DFT results

ZrFeAl (Amm2) by r²SCAN (remark: the magnetic order is undecided) -> largest local moment 2.52 Bohr magnetons, net magnetization 0.12 T, abs(P(E$_{F}$)) 21 %, min(E$_{non}$-FM) − E$_{FM}$ -13 meV per magnetic atom
V4O7 (P-1) by r2SCAN+U -> largest local moment 1.32 Bohr magnetons, net magnetization 0.63 T, min(E$_{non}$-FM) − E$_{FM}$ 12 meV per magnetic atom
V$_{2}$SiO$_{4}$ (Fd$\bar{3}$m) by HSE06 -> largest local moment 2.14 Bohr magnetons, net magnetization 0.00 T, min(E$_{non}$-FM) − E$_{FM}$ -366 meV per magnetic atom
Ti4N3 (Pm-3m) by r²SCAN -> largest local moment 0.24 Bohr magnetons, net magnetization 0.19 T, abs(P(E$_{F}$)) 19 %, min(E$_{non}$-FM) − E$_{FM}$ 7 meV per magnetic atom
Gd2Co7-type Ni$_{7}$Y$_{2}$ by r²SCAN (remark: the magnetic order is undecided) -> largest local moment 0.48 Bohr magnetons, net magnetization 0.16 T, abs(P(E$_{F}$)) 41 %, min(E$_{non}$-FM) − E$_{FM}$ 2 meV per magnetic atom [measured: ordered moment 0.06 μB (polycrystal, for Ni, 4 K, SQUID magnetisation at 50 kOe), saturation moment per atom 0.06244 μB (3-layer polytype, polycrystal, 5 K, magnetisation to 9 T)]
Cr2C (P-3m1) by r²SCAN -> largest local moment 1.29 Bohr magnetons, net magnetization 0.00 T, abs(P(E$_{F}$)) 0.00 %, min(E$_{non}$-FM) − E$_{FM}$ -56 meV per magnetic atom
V$_{2}$Ba$_{3}$O$_{7}$ (I4/mmm) by HSE06 -> largest local moment 0.75 Bohr magnetons, net magnetization 0.00 T, min(E$_{non}$-FM) − E$_{FM}$ -44 meV per magnetic atom
Fe8Pd9Pt9 (P4/m) by r²SCAN -> largest local moment 3.44 Bohr magnetons, net magnetization 1.00 T, abs(P(E$_{F}$)) 49 %, min(E$_{non}$-FM) − E$_{FM}$ 32 meV per magnetic atom
NbNi$_{2}$O$_{5}$ (P$\bar{1}$) by r2SCAN+U -> largest local moment 1.66 Bohr magnetons, net magnetization 0.41 T, min(E$_{non}$-FM) − E$_{FM}$ 2 meV per magnetic atom
Mn$_{2}$V$_{2}$C$_{3}$ (R$\bar{3}$m) by PBEsol -> largest local moment 1.19 Bohr magnetons, net magnetization 0.00 T, abs(P(E$_{F}$)) 0.00 %, min(E$_{non}$-FM) − E$_{FM}$ -8 meV per magnetic atom
AgGdSb$_{2}$ (P4/nmm) by r²SCAN (remark: the magnetic order is undecided) -> largest local moment 7.09 Bohr magnetons, net magnetization 0.00 T, abs(P(E$_{F}$)) 0.00 %, min(E$_{non}$-FM) − E$_{FM}$ -6 meV per magnetic atom
TcTa$_{6}$USr$_{16}$O$_{24}$N$_{8}$ (P1) by r²SCAN -> largest local moment 1.61 Bohr magnetons, net magnetization 0.00 T, min(E$_{non}$-FM) − E$_{FM}$ -1 meV per magnetic atom
Ga$_{4}$Ru$_{3}$Mn (R$\bar{3}$m) by r²SCAN -> largest local moment 3.49 Bohr magnetons, net magnetization 0.35 T, abs(P(E$_{F}$)) 0.00 %, min(E$_{non}$-FM) − E$_{FM}$ 17 meV per magnetic atom
IrSn$_{2}$O$_{6}$ (Cmmm) by r2SCAN+rVV10 (remark: the magnetic order is undecided) -> largest local moment 0.34 Bohr magnetons, net magnetization 0.03 T, abs(P(E$_{F}$)) 28 %, min(E$_{non}$-FM) − E$_{FM}$ 0.0 meV per magnetic atom
GdLa$_{5}$O$_{8}$ (P3m1) by r²SCAN -> largest local moment 6.90 Bohr magnetons, net magnetization 0.00 T, min(E$_{non}$-FM) − E$_{FM}$ -25 meV per magnetic atom
Co2FeAl (P4/mmm) by r²SCAN -> largest local moment 3.00 Bohr magnetons, net magnetization 1.32 T, abs(P(E$_{F}$)) 55 %, min(E$_{non}$-FM) − E$_{FM}$ 5 meV per magnetic atom [measured: Co2FeAl (Fm-3m): saturation magnetisation 1.23 T (bulk); CoFe0.5Al0.5 (Pm-3m): ordered moment 2.68 μB (film, 10 nm, for Fe, 300 K, XMCD sum rules)]